Experimental results

composition, source, cell volume [Å³]
"Na3VS3O (Cmc21, 32 atoms per cell, diffraction)", measured, 683.1
"HgTe (sphalerite, F-43m, 8 atoms per cell, 298 K)", measured, 269.6
"Cs2Te4O12 (R-3m, hexagonal axes, 54 atoms per cell)", measured, 844.2
"GeH16C4I4N2O2 (Pnma, Z = 4, 150 K, diffraction)", measured, 1543
"BeF2 (trigonal, α-quartz type, P3121, Z = 3)", measured, 100.7
"MnS (α, Fm-3m, 8 atoms per cell, 299 K, synthetic)", measured, 142.5
"BaPrSn2S6 (Pmc21, 40 atoms per cell, 293 K, diffraction)", measured, 960.6
"HoHg (Pm-3m, Z = 1, diffraction)", measured, 48.47
"VO (cubic, Fm-3m, 8 atoms per cell)", measured, 69.33
"KGaBr4 (β-GaBr2 type, R3c, hexagonal axes, Z = 18, X-ray diffraction)", measured, 3755
"KUCrO6 (P21/c, 36 atoms per cell, 293 K, diffraction)", measured, 550.5
"TeO2 (paratellurite, P41212, 12 atoms per cell, single crystal)", measured, 175.4
"BaNd2In2O7 (two-layer Ruddlesden-Popper, tetragonal, P42/mnm, Z = 4, powder XRD)", measured, 710.5
"KMgBO3 (P213, 24 atoms per cell, 295 K, diffraction)", measured, 319.2
"Tb3CrSe6 (Pnnm, Z = 4, 153 K, diffraction)", measured, 907.8
"NaC6O6N2H7 (P-1, Z = 2, 295 K, diffraction)", measured, 450.5